DFT results

The H interstitial (H_i) in monoclinic KSb (P21/c) was studied in r2SCAN+rVV10 with HSE06 band edges, where its transition level above valence band (+1/-1) equals 0.72 eV and its transition level below conduction band (+1/-1) equals 0.51 eV.

Fr2PuO2Cl4 (C2/m) was studied in r2SCAN+U, where its site moments (Pu) equals 1.64 μB and its site moments (O) equals -0.11 μB.

orthorhombic In(SH)Se (Cmc21) was studied in r2SCAN+rVV10, where its electron mass within layers equals 0.35 m_e, its electron density of states mass equals 0.44 m_e, its effective density of conduction states at 300 K equals 7.2e+18 per cm³, its distance to the next conduction band equals 0.05 eV, its hole mass equals 0.65 m_e and its hole mass within layers equals 0.44 m_e.

Na2PbO2 (Pbcn) (at 300 K) was studied in DFT-r2SCAN, where its frequency below which heat is carried in 100 nm grains (50%) equals 34 cm-1 and its frequency below which heat is carried in 100 nm grains (90%) equals 302 cm-1.

Within DFT-r2SCAN, Ra4AcIr3O12 (C2/m) is found to have an energy above hull of 0.0 meV/atom, a cohesive energy of 5.36 eV/atom, a density of 9.72 g/cm³ and a formation energy with spin-orbit coupling of -2.132 eV/atom.

Within DFT-r2SCAN, tetragonal NdCuGa3 (I4mm) is found to have a states at the Fermi level of 0.26 per eV per atom.

Within DFT-r2SCAN, cubic CsRbNaAlH6 (F-43m) is found to have a mean electronic relative permittivity of 3.283, a long-wavelength refractive index (mean over directions) of 1.812 and a birefringence (extraordinary less ordinary index) of 0.000.

Within r2SCAN+rVV10, a film of trigonal SrSb2O6 (10-12) on cubic AgCl (100) is found to have a work of separation of 0.75 J/m², a shortest distance across of 2.29 Å and an interface dipole of 0.28 eV.

Within DD-RSH-CAM, a native Al interstitial (Al_i) in monoclinic Sr3Al2P4 (C2/c) is found to have a transition level above valence band (0/-1) of 2.00 eV and a transition level below conduction band (0/-1) of 0.18 eV.

rhombohedral BaZnF6 (R-3m) was studied in DFT-r2SCAN, where its calculated least direct gap equals 0.54 eV.

wurtzite InN was studied in vdW-DF3-opt2, where its isotropic shear modulus equals 52.7 GPa, its isotropic Young's modulus equals 139 GPa, its isotropic Poisson's ratio equals 0.320, its elastic constant C11 equals 206 GPa, its elastic constant C12 equals 100 GPa and its elastic constant C13 equals 82.5 GPa. In experiments on it, the C12 is 104 GPa (wurtzite, 300 K). In experiments on InN (P63mc), the C11 is 225 GPa (film, grazing-incidence inelastic x-ray scattering) and the C13 is 108 GPa (film, grazing-incidence inelastic x-ray scattering).

orthorhombic V12ZnSn3 (Pmmm) was studied in DFT-r2SCAN, where its plasma frequency equals 0.95 eV, its rms Fermi velocity equals 1.06 ×10⁵ m/s, its resistivity times mean free path equals 61.7 ×10⁻¹⁶ Ω m², its lowest plasma frequency equals 0.93 eV, its highest plasma frequency equals 1.00 eV and its resistivity times mean free path along best axis equals 56.2 ×10⁻¹⁶ Ω m².

hexagonal Ir2PbGe (P-6m2) was studied in DFT-HSE06, where its calculated band gap equals 0.00 eV.

Within r2SCAN+rVV10, a film of cubic YP (100) on orthorhombic W2C (101) is found to have a work of separation of 2.41 J/m², a shortest distance across of 2.34 Å and a contact potential of -0.34 eV.

Within derived from HSE06, and from the study of self-trapping (r2SCAN+rVV10, with the carrier's self-interaction removed), with any spin-orbit correction, monoclinic NaCaHO (Pm) is found to have a calculated band gap, with any spin-orbit shift, less the depth of the self-trapped hole's level of 3.03 eV.

hexagonal Y5Pb3 (P63/mcm) was studied in optB86b-vdW, where its energy of formation equals -0.63 eV/atom. As measured, it has a formation enthalpy of -518.4 kJ/mol, or -0.6716 eV/atom (high-temperature direct synthesis calorimetry).

Within DFT-r2SCAN, hexagonal Sc3RuIn3Ge2 (P-62m) is found to have a permittivity at 633 nm (ε1) of 14 and a permittivity at 633 nm (ε2) of 19.

Within DFT-r2SCAN, orthorhombic Mg2CuGa (Cmcm) is found to have an interband ε2 (3 eV) of 12 and an interband ε2 (5 eV) of 3.2.

A Cd antisite on the In site (Cd_In) in tetragonal AgCd2InS4 (I-42m) (at the defect's most favorable μ limit) was studied in r2SCAN+rVV10 with HSE06 band edges, where its formation energy with Fermi level in mid gap equals 0.62 eV.

triclinic CaY2VO6 (P1) was studied in r2SCAN+U, where its mean Bader basin volume (Ca) equals 11.3 Å³, its mean Bader basin volume (Y) equals 12.9 Å³, its mean Bader basin volume (V) equals 7.1 Å³ and its mean Bader basin volume (O) equals 14.3 Å³.

Within r2SCAN with HSE06 band edges, Tl on Pb's site in NaPbB5O9 (P21/c) is found to have a zero phonon line (electron capture at charge 0) of 4.00 eV, a relaxation energy (electron capture at charge 0) of 1.22 eV, a mean phonon energy (electron capture at charge 0) of 81 meV, an emission peak if radiative (electron capture at charge 0) of 2.78 eV and an emission width at 300 K (electron capture at charge 0) of 0.77 eV.

monoclinic Zr4Zn2S (C2/m) was studied in HSEsol, where its density of states within about 0.2 eV of the Fermi level equals 0.672 states/eV per atom.

Within r2SCAN+rVV10 with HSE06 band edges, Sn on Sb's site in orthorhombic BiSbSe3 (Pnma) (in the growth that favours it most) (remark: further charges may be stable) is found to have a formation energy with Fermi level at valence band top (charge +1) of -0.02 eV, a formation energy with Fermi level at valence band top (charge 0) of 0.57 eV and a formation energy with Fermi level at valence band top (charge -1) of 1.06 eV.

Within DFT-HSE06, monoclinic SO3 (P21/c) is found to have a calculated widest gap near the Fermi level of 7.489 eV and a calculated gap between filled and empty levels of 7.489 eV.

Within r2SCAN+rVV10, RbLiPuS3 (P21/m) is found to have an electron mass (along b) of 7.3 m_e and an electron mass (at 5° from [101]) of 14 m_e.

F on O's site in PKU-5 (Al4B6O15) (site 9b at 0.17 0.8 0.9) was studied in r2SCAN with HSE06 band edges, where its transition level above valence band (+1/-1) equals 4.89 eV and its transition level below conduction band (+1/-1) equals 2.87 eV.

Within DFT-r2SCAN, Sr2GaSiAs (P21/m) is found to have a volume of 29.3 Å³/atom.

Within r2SCAN+U, triclinic CoRhF6 (P-1) is found to have a calculated least direct gap of 0.35 eV.

The (221) face of orthorhombic Mo2IrB2 (Pnnm) (B termination above Mo2B) was studied in DFT-r2SCAN, where its tensile surface stress averaged over directions equals 4.6 N/m.

rhombohedral MnSc2TiO6 (R3) was studied in r2SCAN+U, where its mean electron mass equals 6.90 m_e.

Within r2SCAN+U, triclinic Ce3CI5 (P-1) is found to have a mean electron mass of 5.30 m_e.

Ce3NbO4S3 (Pbam) was studied in DFT-r2SCAN, where its electron mass (along c) equals 1.2 m_e, its electron mass (along a) equals 2.3 m_e and its electron mass (along b) equals 6.8 m_e.